Simulation summary

Co6NiPd [C2/m] by r2SCAN+SOC -> spin magnetization μ₀M 1.58 T
Co₂Ni₃Pt₄ [C2/m] by r2SCAN+SOC -> spin magnetization μ₀M 0.80 T
Zn2Cr3O8 [P63mc] by r2SCAN+SOC -> spin magnetization μ₀M 0.52 T
Fe₂RhGa [F-43m] by r2SCAN+SOC -> spin magnetization μ₀M 1.28 T
Ni₄PtGa [Imma] by r2SCAN+SOC -> spin magnetization μ₀M 0.36 T
NbMo₃Fe₈ [P3m1] by r2SCAN+SOC -> spin magnetization μ₀M 1.54 T
W₃Mn₃C [Fd-3m] by r2SCAN+SOC -> spin magnetization μ₀M 0.40 T
YCoNi₂ [R-3m] by r2SCAN+SOC -> spin magnetization μ₀M 0.41 T
Fe14CoSi [Cmmm] by r2SCAN+SOC -> spin magnetization μ₀M 2.40 T
Fe₂Ni₃Rh₄ [C2/m] by r2SCAN+SOC -> spin magnetization μ₀M 1.23 T
MnFeIr₂ [P4/mmm] by r2SCAN+SOC -> spin magnetization μ₀M 0.14 T
CaNiRh₂B [P4/mmm] by r2SCAN+SOC -> spin magnetization μ₀M 0.12 T
Sc₂Co₇ [C2/m] by r2SCAN+SOC -> spin magnetization μ₀M 1.04 T
Mn2Co2RhPtAl2 [P-4m2] by r2SCAN+SOC -> spin magnetization μ₀M 1.05 T
Fe₅Ni₂ [I4/mmm] by r2SCAN+SOC -> spin magnetization μ₀M 2.19 T
CoIr [Cm] by r2SCAN+SOC -> spin magnetization μ₀M 1.09 T
YCo12 [I4/mmm] by r2SCAN+SOC -> spin magnetization μ₀M 1.55 T
FeNi₂ [Cmcm] by r2SCAN+SOC -> spin magnetization μ₀M 1.57 T [lab value: FeNi2 (alloy, Fm-3m): saturation moment per atom = 1.444 μB (2 K, SQUID)]
Zr₂CoRu [Fm-3m] by r2SCAN+SOC -> spin magnetization μ₀M 0.19 T
Ca₂CrZrO₆ [P2₁/c] by r2SCAN+SOC -> spin magnetization μ₀M 0.20 T